{"formula": "strontium titanate", "sg": "P4mm, #99", "xc": "DFT-r2SCAN", "calculated least direct gap [eV]": 2.72, "experimental value": "SrTiO3 (cubic perovskite, Pm-3m): smallest direct gap = 3.77 eV (single crystal, 300 K, spectroscopic ellipsometry)"}
{"formula": "Ge–O glass (33.3 at.% Ge and 66.7 at.% O)", "case": "F interstitial (F_i), avg. over sites", "xc": "DFT-r2SCAN", "remark": "the same calculation in HSE06 failed its lab check; a learned potential made the glass", "transition level above valence band (0/-1) [eV]": 0.93}
{"formula": "tetragonal perovskite potassium niobate", "case": "-4.5% strain applied along the [001] axis", "xc": "DFT-HSE06", "calculated smallest direct gap [eV]": 3.569}
{"formula": "Co5Al", "sg": "P-62m", "xc": "DFT (LDA)", "volume [Å³ per atom]": 10.4}